Simulation summary

RbYS<sub>2</sub> in P6<sub>3</sub>/mmc, biaxially strained by +0.75% in the (10-10) plane; HSE06 hybrid DFT; calculated smallest direct gap 4.054 eV; energy relative to the unstrained cell 0.876 meV/atom; mean in-plane stress, positive in tension 0.677 GPa
KCuH<sub>3</sub> in I4/mmm; HSEsol; calculated smallest direct gap 1.568 eV; hole mass (harmonic mean over directions) 0.347 m_e
WO3 in P21/c, +3.6% shear strain between [001] and [010]; M06-SX; calculated smallest direct gap 3.808 eV [measured: unstrained WO3 (monoclinic, P21/c): band gap = 2.8 eV]
YScCTe in P63mc, (11-20) surface, 7.3 Å film; HSE06 hybrid DFT; calculated smallest direct gap 2.207 eV
C10H22Cl4Se2Sn in C2/c; HSE06+D3; calculated smallest direct gap 4.008 eV
C<sub>2</sub>H<sub>6</sub>N<sub>4</sub>Se<sub>2</sub> in P2<sub>1</sub>/c; HSE06+D3(BJ); calculated smallest direct gap 2.153 eV; hole mass (harmonic mean over directions) 1.308 m_e
RbUO<sub>3</sub>Cl in P2<sub>1</sub>/m, +1% [100] uniaxial strain; SOGGA11-X; calculated smallest direct gap 6.245 eV
InSc3STe5 in Cm; r2SCAN+rVV10; calculated smallest direct gap 0.848 eV
B3 MgSe, biaxially strained by -1.5% in the (110) plane; HSE06 hybrid DFT; calculated smallest direct gap 3.633 eV [measured: unstrained MgSe (zinc blende, F-43m): band gap = 4.05 eV (300 K)]
chalcopyrite AgInTe<sub>2</sub>, +1.5% [110] uniaxial strain; r2SCAN+rVV10; calculated smallest direct gap 0.538 eV [measured: unstrained AgInTe2 (I-42d): smallest direct gap = 1.12 eV (300 K, absorption)]
BeCaSnSiP<sub>4</sub> in I-4; DFT-LDA; calculated smallest direct gap 1.111 eV
ordered Ga<sub>0.25</sub>Al<sub>0.75</sub>N in Cm; HSE06 hybrid DFT; calculated smallest direct gap 4.910 eV [measured: Ga0.25Al0.75N (alloy, P63mc): band gap = 5.2 eV (film, doped, 295 K, photoluminescence)]
In<sub>2</sub>GaP<sub>3</sub> in P3m1, (0001) plane strained biaxially by -2.25%, remaining dimensions unchanged; GW (G0W0 from PBE); calculated smallest direct gap 1.328 eV
Sn<sub>3</sub>HfS<sub>3</sub>Se<sub>5</sub> in P3m1; v2-sregTM; calculated smallest direct gap 1.270 eV
Pb3Si5 in I-42m, on the lattice of Sn3Si5; HSE06 hybrid DFT; calculated smallest direct gap 0.704 eV
NS in P2<sub>1</sub>/c, under 6 GPa pressure; M06-SX (remark: doubtful: a label or description may not fit the structure that was computed); calculated smallest direct gap 3.078 eV
K2HfCl2I4 in C2/m, +1.2% uniaxial strain along [001]; HSE06 hybrid DFT; calculated smallest direct gap 3.047 eV
C<sub>6</sub>H<sub>4</sub>ClNO in P2<sub>1</sub>, under 1.5 GPa pressure; rVV10; calculated smallest direct gap 0.767 eV
In2AlGaTe4 in P1; MGGAC; calculated smallest direct gap 0.583 eV
SiBi<sub>4</sub>Te<sub>7</sub> in P-3m1, (0001) plane strained biaxially by +1.5%, remaining dimensions unchanged; SCAN; calculated smallest direct gap 0.548 eV
TiPtS2Se2 in C2/m; GW (G0W0 from HSE06) (remark: doubtful); calculated smallest direct gap 1.087 eV
BiTeF in P3m1; HSE06+D3; calculated smallest direct gap 1.833 eV; median energy of the optical transitions 4.551 eV
SrMgO<sub>2</sub> in Cmcm; HSE06 hybrid DFT; calculated smallest direct gap 5.186 eV; hole mass (harmonic mean over directions) 1.240 m_e
GaAl2As2Sb in I-4m2, +2.25% uniaxial strain along [100], other dimensions held; DD-r2SCANH; calculated smallest direct gap 1.515 eV